{"formula": "H2NO3RbS", "sg": "Cm, no. 8", "experimental value": "H2NO3RbS (Pbca): volume = 13.11 Å³/atom (298 K, diffraction)", "xc": "r2SCAN meta-GGA", "volume [Å³/atom]": 14.8}
{"formula": "RbNbCl3", "sg": "P63/mmc", "xc": "DFT (PBE)", "calculated least direct gap [eV]": 0.68}
{"formula": "B2CaLuNi8", "sg": "P6/mmm, no. 191", "xc": "r2SCAN meta-GGA", "shear modulus [GPa]": 79.4, "Young's modulus [GPa]": 206}
{"formula": "BaBiNa", "sg": "P-62m, no. 189", "xc": "the RPA on formation and cohesion (on PBEsol's orbitals)", "formation energy by the RPA [eV per atom]": -0.93, "cohesive energy by the RPA [eV per atom]": 2.69}
{"formula": "LiAlO2", "sg": "Pna21", "xc": "HSE06 hybrid DFT", "calculated least direct gap [eV]": 7.10}
{"formula": "NaSr", "sg": "Pm-3m, no. 221", "xc": "DFT (PBEsol)", "electron-phonon coupling constant λ": 0.130, "electrons' mean free path at 300 K [nm]": 25.97}
{"formula": "As3Co4S5", "sg": "R3, no. 146", "xc": "r2SCAN meta-GGA", "density [g/cm³]": 6.03, "energy above competing phases [meV/atom]": 40, "cohesive energy [eV/atom]": 3.96, "states at Fermi level [per eV per atom]": 0.28}
{"formula": "Cl8Sr2Zr", "sg": "P21/c, no. 14", "xc": "r2SCAN+rVV10", "density [g/cm³]": 2.96, "energy above competing phases [meV/atom]": 68, "cohesive energy [eV/atom]": 4.37}